Simulation summary

Formula  Space group  System  Theory  Calculated band gap [eV]  lab value
orthorhombic CI3F  Pnma, orthorhombic  on the lattice of CBr3F  r2SCAN+D3(BJ)  1.7  -
LaNbO4  I41/amd  -  HSE06  5.7  LaNbO4 (monoclinic fergusonite, C2/c): band gap 4.35 eV (powder, UV-vis diffuse reflectance)
orthorhombic NbW2Pt2Al4  C222, orthorhombic  at 4 GPa  HSE06  0.0  -
C10H6N8  P21/c  -  r2SCAN+rVV10  1.4  -
tetragonal Ba2InO3Cl  P4/nmm, tetragonal  -  HSE06  3.4  -
monoclinic Ca2CdI6  C2/m, monoclinic  sheet, 1 layer  HISS  4.3  -
monoclinic Rb8Li8Mg7NiO16  Cm, monoclinic  -  HSE06  3.7  -
ZrTaVSi6  P2  -  HSE06  0.0  -
orthorhombic MoIrCo5Al  Amm2, orthorhombic  -  PBEsol  0.0  -
monoclinic Y4CuO7  C2/m, monoclinic  -  r2SCAN+U  0.0  -
monoclinic KGaNpO5  C2/c, monoclinic  -  HSE06  3.6  -
hexagonal LaAu2Bi  P63/mmc, hexagonal  -  r2SCAN+rVV10  0.0  -
orthorhombic YSc2Ga4  Immm, orthorhombic  -  r2SCAN  0.0  -
triclinic Fe7O8  P-1, triclinic  -  HSE06  1.4  -
monoclinic Na2TlNp3Te6  C2/m, monoclinic  -  HSE06  1.4  -
wurtz-kesterite Li2ZnSnSe4  -  on the r2SCAN structure  LC-ωPBE  7.2  band gap 2.0 eV (monoclinic)
tetragonal Cs3Ag2I  P4/mmm, tetragonal  +1.5% uniaxial strain along [100]  r2SCAN  0.5  -
monoclinic Mn2Nb3VO12  Pc, monoclinic  -  r2SCAN+U  1.4  -
rhombohedral BaAu3Si  R3m, rhombohedral  -  HSE06  0.0  -
NaLa2IrO6  P21/c  -  HSE06  1.6  -
La2RhPtP2  P-6m2  -  HSE06  0.0  -
Li(NH3)2Cl  C2/c  -  HSE06  5.3  -
V-phase Sc2AlSi2  -  (100) surface, 13.1 Å film  HSE06  0.0  -
tetragonal CeVO4  I41/amd, tetragonal  -  revPBE+D3  0.0  band gap 1.8 eV (powder, diffuse reflectance)
cubic TiMoMn4  F-43m, cubic  -  LAK  0.0  -
tetragonal K2Ce(PO4)2  I41/amd, tetragonal  on the r2SCAN structure  LC-ωPBE  8.4  K2Ce(PO4)2 (P21/c): band gap 2.46 eV (optical absorption)
hexagonal TiAlB4  P6/mmm, hexagonal  1 + 1 superlattice  r2SCAN  0.0  -
orthorhombic Ba2CaPd3O6  Fmmm, orthorhombic  -  HSE06  3.1  -
monoclinic CsRbSiSeS2  C2/m, monoclinic  -  HSE06  3.6  -
orthorhombic Mg2ZnO3  Immm, orthorhombic  +1.2% shear strain between [010] and [100]  DD-RSH-CAM  6.4  -
rhombohedral ordered Sn0.25Si0.75  R3m, rhombohedral  +1.6% biaxial strain in the (0001) plane, other dimensions held  GW (G₀W₀@HSE06)  0.9  -
hetaerolite (ZnMn2O4)  -  -  B3LYP  3.4  band gap 1.7 eV (spinel, p-type)